Calculated properties

compound, symmetry, case, method, remark, result, observed
CaZn2As2(0001) [P-3m1]/BN(0001) [P63/mmc] junction, -, -, r2SCAN+rVV10, -, ideal work of separation (W_sep) 0.370 J/m2; minimum interfacial distance 3.18 Å; interface dipole potential step ΔV 0.642 eV, -
Fe2AlGe, P4/mmm, "(111) surface, ending in Fe2AlGe over Fe2AlGe", r²SCAN, -, E_vac − EF 4.4 eV, -
Na3Sm2SbTe6, C2/m, -, r2SCAN+rVV10, 4f levels left out, energy above the convex hull 6 meV atom⁻¹; crystallographic density Dx 5.47 g/cm^3; formation energy E_f calculated with spin–orbit coupling (SOC) -1.211 eV/atom, -
gamma-NH4Br, -, -, r2SCAN+rVV10 shifted to the HSE06 gap, -, long-wavelength index of refraction 1.73; high-frequency dielectric constant ε∞ 2.98; refractive index n (λ = 589 nm) 1.75; optical birefringence (λ → ∞) 0.012; birefringence at 589 nm 0.013; Abbe's number 40, "NH4Br (solid, Pm-3m): refractive index 1.711 (at 589 nm, cubic), electronic permittivity 2.9"
In2B4P3Sb3, P3m1, -, GGA-PBEsol, -, ΔHf 0.2 eV/atom, -
BaSbTe3, P212121, -, r²SCAN, -, shear modulus G 13 GPa; modulus of elasticity 34 GPa, -
Zn4AlO5, I-4, -, r²SCAN, -, crystallographic density Dx 5.20 g/cm^3; formation energy with respect to competing phases 143 meV atom⁻¹; E_coh per atom 4.22 eV/atom; density of states at the Fermi level 0.09 per eV per atom, -
LiNbO3, P4mm, -, r²SCAN, -, static dielectric constant κ 34, "LiNbO3 (R3c): static permittivity 28 (single crystal, along polar axis)"
FeTa3S6, P6322, -, r²SCAN, -, electronic DOS at the Fermi energy 0.32 per eV per atom, -
Sc4Ir2CuZn, R-3m, -, r²SCAN, -, ΔHf -0.8 eV/atom, -
Tl3TmF6, P21/c, -, r2SCAN+rVV10, 4f moments left out, magnetic moment per atom 0.0 μ_B/atom, -
GeAsTe3, P-31m, -, r2SCAN+rVV10, -, electron effective mass m* 0.13 m0, -
K2MgCoH6, P-3m1, -, PET-OMat-S (machine-learned potential), without LO-TO splitting, highest-frequency Γ mode without LO–TO splitting 1410 cm^-1, -
HgBeTe2, I-42d, Hg vacancy, HSE, further charges may be stable, charge-state transition level (0/2−) referenced to the VBM 0.26 eV; charge-state transition level (0/2−) under the CBM 1.65 eV, -
Na4B2O5, C2/c, -, the RPA on the volume (on PBEsol's orbitals), -, equilibrium volume V0 within the random phase approximation (RPA) 11.28 Å^3/atom, volume 11.42 Å³/atom (diffraction)
CsK2ReO4, I-4, -, r²SCAN, -, ΔHf -1.8 eV/atom, -
MgZn2-type GdOs2, -, -, r²SCAN, -, resistivity–mean free path product along the worst axis 14.0 ×10⁻¹⁶ Ω m²; spin polarization of the current 0.0 %, -
SrCu5Ga2, Immm, -, r²SCAN, -, hyperbolic spectral bandwidth Δ(ħω) 0.00 eV; average imaginary part of the interband relative permittivity (800–2500 nm) 43, -
NbNi2Fe, P4/mmm, -, WC, -, magnetic moment per atom 0.5 μ_B/atom, -
fluorcaphite (SrCa4(PO4)3F), -, -, r²SCAN, -, rms atomic displacement of strontium per Cartesian direction at 298 K 0.078 Å; rms atomic displacement of calcium per Cartesian direction at 298 K 0.088 Å; rms atomic displacement of phosphorus per Cartesian direction at 298 K 0.070 Å; rms atomic displacement of oxygen per Cartesian direction at 298 K 0.100 Å; rms atomic displacement of fluorine per Cartesian direction at 298 K 0.124 Å, -
BiMo2O7, P-1, -, r2SCAN+rVV10, -, ΔHf -2.0 eV/atom, -
BiInO4, P-421m, -, r²SCAN, -, shear modulus G 63 GPa; modulus of elasticity 167 GPa, -
Na3Cr2PaSe6, C2/m, -, r²SCAN, -, "plasma frequency 1.09 eV; rms band velocity at the Fermi level 2.13 ×10⁵ m/s; product of electrical resistivity ρ and carrier mean free path λ 95.0 ×10⁻¹⁶ Ω m²; lowest plasma frequency ωp 0.35 eV; ωp,max 1.33 eV; best-axis ρλ 64.0 ×10⁻¹⁶ Ω m²", -
Tl6TeS2, P31m, -, r2SCAN+rVV10 shifted to the HSE06 gap, -, "ordinary refractive index at 589 nm 4.74; n (E ∥ c, λ = 589 nm) 5.04", -